Formation energy: theory against experiment

PaBr5 (P21/c): calculated: r²SCAN+rVV10 -1.562 eV/atom | lab: -864.9 kJ/mol, or -1.494 eV/atom (formation enthalpy, 298 K, solution calorimetry)
rhombohedral SrUO4: calculated: HSE06 -3.345 eV/atom; PBE -3.186 eV/atom; PBEsol -3.253 eV/atom; r2SCAN -3.451 eV/atom; r²SCAN+rVV10 -3.498 eV/atom | lab: -1989.6 kJ/mol, or -3.4368 eV/atom (formation enthalpy, α, 298.15 K, solution calorimetry)
UAl4 (Imma): calculated: r2SCAN -0.229 eV/atom; PBE -0.114 eV/atom | lab: -31 kcal/mol, or -0.269 eV/atom (formation enthalpy, 298 K); -130.5 kJ/mol, or -0.2706 eV/atom (formation enthalpy, powder, 293 K, acid solution calorimetry); -130.6 kJ/mol, or -0.2707 eV/atom (formation enthalpy, orthorhombic, 298 K)
beta-TeO3: calculated: the RPA on formation and cohesion (on PBE's orbitals) -0.92 eV/atom; PBE -0.75 eV/atom; r2SCAN -0.932 eV/atom; HSE06 -0.778 eV/atom; PBEsol -0.884 eV/atom | lab: -348 kJ/mol, or -0.902 eV/atom (formation enthalpy, 298 K); -83.6 kcal/mol, or -0.906 eV/atom (formation enthalpy)
BaN2 (C2/c): calculated: HSE06 -0.401 eV/atom; PBEsol -0.671 eV/atom; GAM -0.384 eV/atom; r²SCAN+SOC -0.664 eV/atom; r2SCAN -0.68 eV/atom | lab: -172 kJ/mol, or -0.594 eV/atom (formation enthalpy); -41 kcal/mol, or -0.593 eV/atom (formation enthalpy, 298 K)
CuWO4 (P-1): calculated: r²SCAN+U -1.696 eV/atom; PBE -1.586 eV/atom; r2SCAN -1.753 eV/atom | lab: -1105 kJ/mol, or -1.9088 eV/atom (formation enthalpy, 298 K)
ZrCl4 (P2/c): calculated: PBE0 -1.988 eV/atom; PBEsol -1.871 eV/atom; LDA -2.119 eV/atom; HSE06 -1.983 eV/atom; r2SCAN -2.102 eV/atom | lab: -980.5 kJ/mol, or -2.032 eV/atom (formation enthalpy, single crystal, 298 K); -234.17 kcal/mol, or -2.0309 eV/atom (formation enthalpy, 298 K, chlorination calorimetry); -979.8 kJ/mol, or -2.031 eV/atom (formation enthalpy, monoclinic, 298 K)
β-NaSn: calculated: r2SCAN -0.264 eV/atom | lab: -12 kcal/mol, or -0.26 eV/atom (formation enthalpy, 298 K); -46.02 kJ/mol, or -0.2385 eV/atom (formation enthalpy, 298 K, acid solution calorimetry); -45.9 kJ/mol, or -0.238 eV per atom (formation enthalpy, at 298 K)
Ag5Cd8 (I-43m): calculated: r2SCAN -0.064 eV/atom; r²SCAN+rVV10 -0.072 eV/atom | lab: -76.1 kJ/mol, or -0.0607 eV/atom (formation enthalpy, 298 K)
Mg2Zn11 (Pm-3): calculated: r²SCAN+rVV10 -0.079 eV/atom; r2SCAN -0.084 eV/atom; PBEsol -0.074 eV/atom | lab: -116.5 kJ/mol, or -0.09286 eV/atom (formation enthalpy, 298 K, acid solution calorimetry)
tetragonal KN3 (I4/mcm): calculated: r2SCAN -0.191 eV/atom; PBE -0.122 eV/atom; revPBE+D3 -0.186 eV/atom; HSE06 -0.056 eV/atom; PBE0 -0.057 eV/atom | lab: -1.4 kJ/mol, or -0.00363 eV/atom (formation enthalpy, 298 K); 1.381 kJ/mol, or 0.003577 eV/atom (formation enthalpy, thermochemical measurement); -0.33 kcal/mol, or -0.00358 eV/atom (formation enthalpy)
Ti4O7 (P-1): calculated: PBE -2.978 eV/atom; PBEsol -3.081 eV/atom; LDA -3.354 eV/atom; r2SCAN -3.264 eV/atom; revPBE+D3 -2.884 eV/atom | lab: -3389.6 kJ/mol, or -3.1937 eV/atom (formation enthalpy, 298 K); -3404.5 kJ/mol, or -3.2078 eV/atom (formation enthalpy, single crystal, 298.15 K, 3rd law equilibria)
CsCl-type CsBr: calculated: HSE06 -1.903 eV/atom; PBEsol -1.909 eV/atom; r2SCAN -2.027 eV/atom; LDA -2.061 eV/atom; PBE0 -1.921 eV/atom | lab: -394.6 kJ/mol, or -2.045 eV/atom (formation enthalpy, 298 K); -406 kJ/mol, or -2.1 eV/atom (formation enthalpy, CsCl type); -94.3 kcal/mol, or -2.04 eV/atom (formation enthalpy, CsCl type, 298 K)
CdCl2-type CdBr2 (R-3m): calculated: PBE+D3(BJ) -1.083 eV/atom; vdW-DF3-opt2 -0.865 eV/atom; r²SCAN+D4 -1.058 eV/atom; PET-OMat-S+D3(BJ) (machine-learned potential) -1.12 eV/atom; PBE+D3 -1.058 eV/atom | lab: -316.2 kJ/mol, or -1.092 eV/atom (formation enthalpy, 298 K); -75.8 kcal/mol, or -1.1 eV/atom (formation enthalpy, 298 K); -314.3 kJ/mol, or -1.086 eV/atom (formation enthalpy, C19, 298 K)
ErOCl (R-3m): calculated: r²SCAN+rVV10 -3.569 eV/atom | lab: -1003 kJ/mol, or -3.464 eV/atom (formation enthalpy, powder, 298 K, oxide melt drop solution calorimetry)
K2C2O4 (Pbam): calculated: PBE -1.597 eV/atom; r²SCAN+rVV10 -1.718 eV/atom; r2SCAN -1.679 eV/atom; MACE-MPA-0 (machine-learned potential) -1.727 eV/atom | lab: -1347 kJ/mol, or -1.745 eV/atom (formation enthalpy, powder, 298.15 K, solution calorimetry)